Task: estimate the PET-OMAD-S (machine-learned potential) result for chalcopyrite CuAlSe<sub>2</sub>.
Answer: mean coefficient of linear thermal expansion at T = 300 K 6.813 ×10⁻⁶ K⁻¹, heat-capacity-weighted average of the mode Grüneisen parameters at 300 K 0.799, C<sub>p</sub> at 300 K 92.48 J/(mol K) and absolute entropy at 298.15 K 136.96 J/(mol K)

Task: estimate the DFT-PBEsol result for CuMgPdSn (F-43m).
Answer: lowest zone-center optical phonon frequency (negative if imaginary) 93.29 cm^-1, mean coefficient of linear thermal expansion at T = 300 K 21.59 ×10⁻⁶ K⁻¹, heat-capacity-weighted average of the mode Grüneisen parameters at 300 K 2.896, C<sub>p</sub> at 300 K 101.44 J/(mol K) and absolute entropy at 298.15 K 162.36 J/(mol K)

Q: What does PET-OMAD-S (machine-learned potential) give for TaP (I4<sub>1</sub>md) (at 2 GPa)?
A: The lowest zone-center optical phonon frequency (negative if imaginary) is 136.8 cm^-1, the mean coefficient of linear thermal expansion at T = 300 K is 5.776 ×10⁻⁶ K⁻¹, the heat-capacity-weighted average of the mode Grüneisen parameters at 300 K is 1.541, the C<sub>p</sub> at 300 K is 43.50 J/(mol K) and the absolute entropy at 298.15 K is 49.50 J/(mol K).

Q: What does DFT-PBEsol give for tetragonal ZrH<sub>2</sub> (at 15 GPa)?
A: The lowest zone-center optical phonon frequency (negative if imaginary) is 1217 cm^-1, the mean coefficient of linear thermal expansion at T = 300 K is 3.585 ×10⁻⁶ K⁻¹, the heat-capacity-weighted average of the mode Grüneisen parameters at 300 K is 1.099, the C<sub>p</sub> at 300 K is 27.378 J/(mol K) and the absolute entropy at 298.15 K is 31.05 J/(mol K).
Experiment gives ZrH2 (I4/mmm) at ambient pressure a linear thermal expansion coefficient of 9.3 10⁻⁶/K (polycrystal, 297 to 573 K, X-ray diffraction), a heat capacity of 30.99 J/(mol K) (298.15 K, evaluated compilation) and a standard entropy of 35 J/(mol K) (single crystal, 298 K).

Q: What does PBEsol, quasi-harmonic to first order, at constant pressure, with the electrons' part, if any give for ThB<sub>4</sub> (P4/mbm)?
A: The heat capacity at constant pressure at 300 K by PBEsol is 77.0 J/(mol K).

Task: estimate the PBEsol, harmonic, at constant volume result for SrHgSbH (P3m1) (element: Sr).
Answer: harmonic lattice specific heat at 298 K computed with the PBEsol functional 83.6 J/(mol K)

Task: estimate the DFT-PBEsol result for CuPt-ordered InAlP2 (R3m).
Answer: lowest zone-center optical phonon frequency (negative if imaginary) 75.37 cm^-1, mean coefficient of linear thermal expansion at T = 300 K 3.989 ×10⁻⁶ K⁻¹, heat-capacity-weighted average of the mode Grüneisen parameters at 300 K 0.573, C<sub>p</sub> at 300 K 87.00 J/(mol K) and absolute entropy at 298.15 K 105.84 J/(mol K)

Task: estimate the DFT-PBEsol result for Mg<sub>4</sub>NiAg<sub>3</sub>Sb<sub>4</sub> (P-43m).
Answer: mean coefficient of linear thermal expansion at T = 300 K 15.32 ×10⁻⁶ K⁻¹, heat-capacity-weighted average of the mode Grüneisen parameters at 300 K 1.773, C<sub>p</sub> at 300 K 294.2 J/(mol K) and absolute entropy at 298.15 K 439.7 J/(mol K)